DFT results

Crystal, Space group, Case, Method, Remark, Result, measured
Sr2ZnGa4Ge3, P-4m2, "neutral Zn_Ge defect (5-fold site), 30-atom cell", r2SCAN, -, DOS within ~0.4 eV of E_F 0.292 states/eV per atom, -
SrLaAu2P2, P-3m1, "-3.6% uniaxial strain along [11-20], other dimensions held", PET-OMAD-S (machine-learned potential), -, min. optical phonon freq. at Γ (imag. as negative) 68.36 cm-1, -
orthorhombic Sb2Se3(101)/rhombohedral RbHoO2(10-14) stack, -, -, r²SCAN+rVV10 with HSE06 band edges, 4f levels left out, ΔE_v (Sb2Se3 relative to RbHoO2) -0.08 eV; ΔE_c (Sb2Se3 relative to RbHoO2) -3.80 eV, -
3C-SiC, F-43m, Ni on Si's site, HSE06, -, (2+/1+) defect level above the top of the valence band 0.15 eV; (2+/1+) defect level below the bottom of the conduction band 2.08 eV; (1+/0) defect level above the top of the valence band 0.54 eV; (1+/0) defect level below the bottom of the conduction band 1.69 eV; (0/1-) defect level above the top of the valence band 0.99 eV; (0/1-) defect level below the bottom of the conduction band 1.24 eV, -
Ga5As3S3, Pmm2, "S on Ga's site, site 2h at 0.5 0.17 0.5, in the growth that favours it most", r²SCAN with HSE06 band edges, -, midgap formation energy 2.74 eV, -
Mo2S7, P3, -, HSE06, -, calculated minimum vertical gap between the valence and conduction bands 2.04 eV; calculated fundamental gap including spin–orbit effects 1.51 eV, -
trinickel phosphide, P6322, -, PBEsol, -, DOS within ~0.2 eV of E_F 0.422 states/eV per atom, -
CaYAl3O7, P21, -, r2SCAN, -, bulk modulus B 123 GPa, -
eta2-CuAl, C2/m, -, r2SCAN, -, λ at the reflectance dip 620 nm; R_min at the reflectivity dip 50 %, -
Cs2SrTe2, Ibam, -, r2SCAN, -, hole effective mass (harmonic mean over directions) 1.124 m_e, -
LaZr4S8, R-3m, -, r2SCAN, -, average Bader volume of La 21.9 Å^3; average Bader volume of Zr 12.9 Å^3; average Bader volume of S 29.8 Å^3, -
Mn3O4F2, P1, -, r²SCAN+U, -, N_v at 300 K 2.7e+20 cm⁻³; E(VB) − E(VB−1) in the spin channel of the valence-band maximum 0.24 eV; absolute energy difference between the majority- and minority-spin VBMs 0.51 eV, -
Rb2Hg2PdBr8, C2/m, p-type transport, r²SCAN+SOC, "The undoped crystal's own electrons and holes change the coefficient by 10 μV/K or more up to 10¹⁸ per cm³ at 900 K, and the second set's often at heavier doping and lower temperature too. Those values hang on the gap, and on giving electrons and holes the same relaxation time. r2SCAN usually makes a gap too narrow; The holes are so heavy that they may hop rather than move in bands, which the calculation assumes", Seebeck coefficient S at T = 900 K and doping concentration 1e+18 cm⁻³ 638 μV/K; Seebeck coefficient S at T = 900 K and doping concentration 1e+19 cm⁻³ 556 μV/K; Seebeck coefficient S at T = 900 K and doping concentration 1e+20 cm⁻³ 358 μV/K; Seebeck coefficient S at T = 900 K and doping concentration 1e+21 cm⁻³ 153 μV/K, -
beta-germanium(IV) nitride, -, -, PBEsol, -, "min. optical phonon freq. at Γ (imag. as negative) 105.0 cm-1; relative permittivity ε_r (electronic contribution, averaged over directions) 5.184; directionally averaged long-wavelength refractive index 2.277; optical birefringence (extraordinary minus ordinary) 0.026", Ge3N4 (Fd-3m): refractive index = 2.4 (Brillouin scattering combined with laser ultrasonics)
a-GeNbTaHfOx (Ge:Nb:Ta:Hf = 30:26:24:20), -, -, r²SCAN+rVV10, a learned potential made the glass; this method failed its lab check; its conductivities tend to be low, κ_AF at 600 K 0.774 W/m-K, -
(101) B31 rhodium silicide surface, -, terminated by Si over Si and 2 Rh, r2SCAN, -, surface energy σ 1.99 J/m², -
Mg2PtTiO6, R3, temperature: 300, "Boltzmann equation in PET-MAD, on a structure that the potential relaxed and DFT didn't", -, "relative coherence contribution to the lattice thermal conductivity at 300 K (BTE, machine-learned potential) 3.56 %; four-phonon scattering rate normalized to the total rate for heat-carrying phonons at 300 K (BTE with MLP force constants) 4.6 %; mean free path above which phonons carry half of the heat at 300 K (Boltzmann transport, machine-learned potential) 46.5 nm; BTE-calculated a-axis lattice thermal conductivity κ_L at T = 300 K using a machine learning potential (MLP) 9.87 W/m-K; κ_lat along the b axis at 300 K from the phonon Boltzmann equation with a machine-learned potential 9.87 W/m-K; c-axis lattice thermal conductivity at 300 K from the Boltzmann transport equation with a machine-learned potential 8.91 W/m-K", -
La8Co3Pd2, C2/m, -, r2SCAN, -, density of electronic states at ε_F 0.79 per eV per atom, -
MnCd3Se4, P-42m, -, HSE06, -, V/N 28.2 A^3/atom, -
Eu2UF8, I4/mmm, -, r²SCAN+U, -, magnetization M 1.45 Bohr magnetons per atom, -
CePd2Al8, C2/m, -, MGGAC, -, DOS within ~0.4 eV of E_F 0.229 states/eV per atom; spin polarisation near the Fermi level 13.52 %; largest local magnetic moment (spin contribution) 1.017 μ_B, -
Sr2Ag(BO3)2, C2/m, at 600 K, r2SCAN, -, cubic-to-harmonic force ratio in percent at classical thermal displacements 21; four-phonon percentage of the total scattering rate of heat-carrying phonons 25; off-diagonal contribution to lattice thermal conductivity in percent 29, -
CaCo2O3, Cmmm, -, PBEsol+DMFT, -, largest screened d-shell local moment in the paramagnetic phase 2.841 μ_B; instantaneous d-shell moment (maximum over sites) 2.882 μ_B, -
FeCoGaAl, Pmmm, -, r2SCAN, -, magnetic moment at the Fe site 1.88 μ_B; magnetic moment at the Co site -1.05 μ_B, -